Task: estimate the r2SCAN with HSE06 band edges result for a H_i center in Dy3CuGeSe7 in P6_3, #173 (under the most favorable growth conditions for the defect).
Answer: formation energy (charge +1, Fermi level at VBM) 0.94 eV, formation energy (charge 0, Fermi level at VBM) 2.52 eV and formation energy (charge -1, Fermi level at VBM) 3.06 eV

Q: What does r2SCAN+D3(BJ) give for zirconium trisulphide in P2_1/m, #11 (+4.5% shear, axes [001] and [010])?
A: The direction-averaged hole mass mh (harmonic mean) is 0.794 m0, the E_strain is 2.673 meV per atom and the shearing stress is 0.891 GPa.
Experiment gives unstrained ZrS3 (P21/m) a hole mass of 0.87 m_e (along b, nano-ARPES).